First-principles data

When CaInF3 (R3m) is calculated with DFT-r2SCAN (remark: without LO-TO splitting), the top zone-centre optical mode is 370 cm^-1. When LiTi3S6 (P-3m1) is calculated with r²SCAN+rVV10 (remark: without LO-TO splitting), the top zone-centre optical mode is 432 cm^-1. We ran DFT-HSE06 on Ru2CuPtO8 (Immm) (remark: without LO-TO splitting) and found that its top zone-centre optical mode is 813 cm^-1. We ran r²SCAN+rVV10 on Sr2CaAl2As4 (C2/m) (remark: without LO-TO splitting) and found that its top zone-centre optical mode is 391 cm^-1. When TiZn (P4/nmm) is calculated with PET-MAD-S 1.6 (machine-learned potential) (remark: without LO-TO splitting), the top zone-centre optical mode is 255 cm^-1. When Bi3GaO6 (Cmc21) is calculated with DFT-HSE06 (remark: without LO-TO splitting), the top zone-centre optical mode is 648 cm^-1. We ran DFT-PBEsol on Fe4Ga3Ge (P4/mmm) (remark: without LO-TO splitting) and found that its top zone-centre optical mode is 262 cm^-1. When B2 TiCu (Pm-3m) is calculated with optB86b-vdW (remark: without LO-TO splitting), the top zone-centre optical mode is 205 cm^-1. When Al5P2AsSb2 (R3m) (-3% biaxial strain in the (0001) plane, other dimensions held) is calculated with DFT-PBEsol (remark: without LO-TO splitting), the top zone-centre optical mode is 450 cm^-1. When Cd3BeS2Te2 (R3m) is calculated with DFT-PBEsol (remark: without LO-TO splitting), the top zone-centre optical mode is 574 cm^-1. When MnIn2Se3S (P1) is calculated with r²SCAN+rVV10 (remark: without LO-TO splitting), the top zone-centre optical mode is 301 cm^-1. When alpha-B is calculated with DFT-PBEsol (remark: without LO-TO splitting), the top zone-centre optical mode is 1183 cm^-1. We ran MACE-MPA-0 (machine-learned potential) on Ta2NbNi (P4/mmm) (remark: without LO-TO splitting) and found that its top zone-centre optical mode is 216 cm^-1. When RbMg4Sb3 (P4/mmm) (at 4 GPa) is calculated with LC-ωPBE+SOC (remark: without LO-TO splitting), the top zone-centre optical mode is 316 cm^-1. When La2YCu3O6 (C2/m) is calculated with MACE-MPA-0 (machine-learned potential) (remark: without LO-TO splitting), the top zone-centre optical mode is 634 cm^-1. When YGaI4 (C2/m) is calculated with vdW-DF3-opt1 (remark: without LO-TO splitting), the top zone-centre optical mode is 177 cm^-1. When AgBSe2 (P-1) is calculated with r²SCAN+rVV10 (remark: without LO-TO splitting), the top zone-centre optical mode is 849 cm^-1. When WRu2Zn (Fm-3m) is calculated with DFT-r2SCAN (remark: without LO-TO splitting), the top zone-centre optical mode is 249 cm^-1. We ran DFT-r2SCAN on HfTa2WO10 (P4mm) (remark: without LO-TO splitting) and found that its top zone-centre optical mode is 1032 cm^-1. We ran SevenNet-l3i5 (machine-learned potential) on Mn4S3Se (P3m1) (remark: without LO-TO splitting) and found that its top zone-centre optical mode is 279 cm^-1. We ran rVV10 on 4H-SnS2 (remark: without LO-TO splitting) and found that its top zone-centre optical mode is 330 cm^-1. Experimentally, SnS2 (P-3m1) has a highest zone-centre phonon of 339 cm⁻¹ (single crystal, room-temperature far-infrared reflectivity). When BaIr2In5 (Immm) is calculated with MACE-MPA-0 (machine-learned potential) (remark: without LO-TO splitting), the top zone-centre optical mode is 221 cm^-1. When Sc2GeSe (R-3m) is calculated with DFT-r2SCAN (remark: without LO-TO splitting), the top zone-centre optical mode is 261 cm^-1. When Sc5Rh4Si10 (P4/mbm) is calculated with DFT-r2SCAN (remark: has imaginary modes; without LO-TO splitting), the top zone-centre optical mode is 491 cm^-1. When AgZr6Al (P4/mmm) is calculated with DFT-PBEsol (remark: without LO-TO splitting), the top zone-centre optical mode is 257 cm^-1. When MgPtCuPb (F-43m) is calculated with DFT-r2SCAN (remark: without LO-TO splitting), the top zone-centre optical mode is 215 cm^-1. When Ba2TlTaO6 (Fm-3m) (+0.8% uniaxial strain along [001]) is calculated with PET-OMat-S (machine-learned potential) (remark: without LO-TO splitting), the top zone-centre optical mode is 764 cm^-1. We ran DFT (LDA) on Ba2OS (R-3m) (remark: without LO-TO splitting) and found that its top zone-centre optical mode is 301 cm^-1. We ran DFT-HSE06 on half-Heusler MgPtSb (F-43m) (+1% biaxial strain in the (110) plane) (remark: without LO-TO splitting) and found that its top zone-centre optical mode is 239 cm^-1. When CdZn3S3Se (R3m) (on the lattice of MgZn3S3Se) is calculated with DFT-r2SCAN (remark: without LO-TO splitting), the top zone-centre optical mode is 352 cm^-1. When LaY3V4O16 (C222) is calculated with DFT-r2SCAN (remark: without LO-TO splitting), the top zone-centre optical mode is 912 cm^-1. When laitakarite (Bi4Se2S) (at 1.5 GPa) is calculated with DFT (LDA) (remark: without LO-TO splitting), the top zone-centre optical mode is 225 cm^-1.